DFT (PBEsol) run on ordered Sn0.125Si0.875 [Cm, monoclinic], +1.6% biaxial (001) strain at constant perpendicular cell length finished: computed energy gap = 0.22 eV
r2SCAN meta-GGA run on DyTaN2 [Pnma, orthorhombic] (remark: 4f levels left out) finished: computed energy gap = 0.00 eV
r2SCAN meta-GGA run on Hf4InC2As [P-6m2, hexagonal] finished: computed energy gap = 0.00 eV
HSE06 hybrid DFT run on HoAgZrS4 [Imma, orthorhombic] (remark: 4f levels left out) finished: computed energy gap = 1.43 eV
r2SCAN+U run on AgUF6 [R-3, rhombohedral] finished: computed energy gap = 2.39 eV
HSE06 hybrid DFT run on SrCu4In [F-43m, cubic], in the CaCu4In lattice finished: computed energy gap = 0.00 eV
HSE06 hybrid DFT run on Mg2AuAlSe4 [I-42m, tetragonal] finished: computed energy gap = 2.25 eV
HSE06 hybrid DFT run on Ag2Au3Zn [P4/mmm, tetragonal], in the Ag2Pd3Zn lattice finished: computed energy gap = 0.00 eV
DFT (PBEsol) run on CsRb2MnO4 [I-42m, tetragonal], pressurized to 1 GPa finished: computed energy gap = 1.23 eV
HSE06 hybrid DFT run on La5As4Sb [I4/mmm] finished: computed energy gap = 0.00 eV
PBEsol0 run on PbSrHf2O6 [P4/mmm, tetragonal], pressurized to 6 GPa finished: computed energy gap = 5.28 eV
r2SCAN meta-GGA run on Hf2Ir3Ni3 [Pmmm, orthorhombic] finished: computed energy gap = 0.00 eV
GW (G0W0@r2SCAN) run on C4H8BNaO4 [C2/c, monoclinic] finished: computed energy gap = 8.25 eV
r2SCAN+rVV10 run on CaMgSb2 [Pnma, orthorhombic] finished: computed energy gap = 0.00 eV
DFT-LDA run on ordered InTe0.5Se0.5 [Cm, monoclinic], uniaxial [010] strain of +1% finished: computed energy gap = 0.37 eV
HSE06 hybrid DFT run on Fr3Ag2F9 [P-3m1] finished: computed energy gap = 2.91 eV
HSE06 hybrid DFT run on Sr2FeSbO6 [I4/m, tetragonal] finished: computed energy gap = 3.47 eV
HSE06 hybrid DFT run on TiPo3O8 [Ia-3, cubic] finished: computed energy gap = 4.29 eV
HSE06 hybrid DFT run on Ag2CdSi2P4 [I-4, tetragonal] finished: computed energy gap = 1.31 eV
r2SCAN meta-GGA run on Sr3PdGa10O20 [C2/m] finished: computed energy gap = 2.45 eV
r2SCAN meta-GGA run on LaPdAuSn2 [P21/m, monoclinic], (010) surface, d_slab = 4.6 Å finished: computed energy gap = 0.00 eV
HSE06 hybrid DFT run on Ta3MoSe2S6 [Imm2, orthorhombic] finished: computed energy gap = 0.05 eV
HSE06 hybrid DFT run on Sr2Ru4Si3Ge [Amm2, orthorhombic], pressurized to 7.5 GPa finished: computed energy gap = 0.00 eV
HSE06 hybrid DFT run on Nb2VTe4Se2 [P3m1, trigonal] finished: computed energy gap = 0.00 eV
SCAN run on NbIrCuAl [P42/mmc, tetragonal] finished: computed energy gap = 0.00 eV
r2SCAN+rVV10 run on FeNb4V3Se20 [Pm] finished: computed energy gap = 0.00 eV
DFT (PBEsol) run on Pb3Zn2S2Te3 [Imm2], on the lattice of Cd3Zn2S2Te3 finished: computed energy gap = 0.00 eV
r2SCAN meta-GGA run on ScRhZn2 [I4/mmm] finished: computed energy gap = 0.00 eV
DFT (PBEsol) run on BeHgPbSe4 [Ama2, orthorhombic] finished: computed energy gap = 0.00 eV
HSE06 hybrid DFT run on In4GaN5 [I4/m], +1.6% uniaxial strain along [100] finished: computed energy gap = 1.16 eV; vs experiment: Ga0.2In0.8N (alloy, P63mc): band gap = 0.98 eV (film, 10 K, photoluminescence)
r2SCAN meta-GGA run on Ba3BiRu2O9 [P-3m1, trigonal] finished: computed energy gap = 0.00 eV
HSE03 run on CuAl2 [P2/m, monoclinic] finished: computed energy gap = 0.00 eV; vs experiment: CuAl2 (CuAl2 type, I4/mcm): band gap = 0 eV (a metal, no gap)